First-principles data

HSE06 run on AuBaSn [P63/mmc, hexagonal], (11-20) plane strained biaxially by +0.75% (remark: without LO-TO splitting) finished: highest Γ-point phonon frequency = 148 cm⁻¹
HSE06 run on LiRh2Zr [P4/mmm, tetragonal], [110], [001] shear strain component = +3.6% (remark: without LO-TO splitting) finished: highest Γ-point phonon frequency = 453 cm⁻¹
MACE-MPA-0 (machine-learned potential) run on CdIr2Sc4 [R-3m, rhombohedral] (remark: without LO-TO splitting) finished: highest Γ-point phonon frequency = 236 cm⁻¹
r2SCAN run on InNa5S4 [P21/m, monoclinic] (remark: without LO-TO splitting) finished: highest Γ-point phonon frequency = 314 cm⁻¹
r2SCAN run on Ba3Cu3O12Sc4 [I4/mcm, tetragonal] (remark: without LO-TO splitting) finished: highest Γ-point phonon frequency = 693 cm⁻¹
r2SCAN run on Mg2P2Zn [P3m1, trigonal] (remark: without LO-TO splitting) finished: highest Γ-point phonon frequency = 363 cm⁻¹
MACE-MPA-0 (machine-learned potential) run on MoPtW2 [Pmmm, orthorhombic] (remark: without LO-TO splitting) finished: highest Γ-point phonon frequency = 148 cm⁻¹
r2SCANh run on cubic silicon pyrophosphate [Pa-3, cubic] (remark: without LO-TO splitting) finished: highest Γ-point phonon frequency = 1381 cm⁻¹; vs lab value: highest zone-centre phonon 1234 cm⁻¹ (cubic, polycrystal, Ag mode, Raman spectroscopy)
LAK run on 3C-SiC [F-43m] (remark: without LO-TO splitting) finished: highest Γ-point phonon frequency = 801 cm⁻¹; vs lab value: highest zone-centre phonon 797.5 cm⁻¹ (3C (zinc blende), 292 K, FTIR reflectance)
r2SCAN run on ClLuMoO4 [P-1, triclinic] (remark: without LO-TO splitting) finished: highest Γ-point phonon frequency = 969 cm⁻¹